Simulation summary

PbNi₆Y₁₂ [#204]; r²SCAN; volume: 24.4 Å3/atom
GaHg₂CuS₄ [#8]; HSE06; volume: 23.2 Å3/atom
W₂LaO₇ [#139]; r²SCAN; volume: 12.6 Å3/atom
La2Bi4O9 [P21/c]; r²SCAN; volume: 18.1 Å3/atom
AlAuSe₂ [#72]; r2SCAN+rVV10; volume: 24.0 Å3/atom
Cu3Zn3In [P21/m]; r²SCAN; volume: 14.5 Å3/atom
IrY₂Si [#38], ε_[001] = -2%, uniaxial; r2SCAN+SOC; volume: 21.9 Å3/atom
AlRu₂Si [#225]; r²SCAN; volume: 12.6 Å3/atom
La5Ni2As [I4/mcm]; r²SCAN; volume: 26.5 Å3/atom
RuFe₅Ti₆ [#71]; r²SCAN; volume: 13.0 Å3/atom
Zn₁₅Ag₂Sc₂ [#166]; r²SCAN; volume: 15.2 Å3/atom
Ga₂PtIr₂TaHf₂Li₃Si [#8]; r²SCAN; volume: 14.8 Å3/atom
Au₃Ge₂Bi₂ [#12]; r2SCAN+rVV10; volume: 24.3 Å3/atom
GaMg₂LaGe [#107]; r²SCAN; volume: 22.6 Å3/atom
Pt₂Ca₃Si₄ [#12]; r²SCAN; volume: 20.2 Å3/atom
Rh₄BaAs₁₂ [#204]; r²SCAN; volume: 18.9 Å3/atom
Co₉Ta₂Si [#164]; r²SCAN; volume: 11.5 Å3/atom
Ta₃ZrN₄ [#221]; r²SCAN; volume: 10.9 Å3/atom
MoW₂Te₂Se₄ [#156]; r2SCAN+rVV10; volume: 22.9 Å3/atom
GaSn3 [Cmcm]; r²SCAN; volume: 26.5 Å3/atom
Nb₂Ti₂C₃Cl₂ [#164]; vdW-DF3-opt2; volume: 13.4 Å3/atom
GaGeAsS [#156]; r2SCAN+rVV10; volume: 23.1 Å3/atom
Cu2HfTe2S [C2/m]; r²SCAN; volume: 23.8 Å3/atom
Sc6WO12 [R-3], -2% uniaxial strain along [1-100]; MACE-MPA-0 (machine-learned potential); volume: 11.7 Å3/atom [experimental value: unstrained Sc6WO12 (R-3): volume = 11.66 Å³/atom (diffraction)]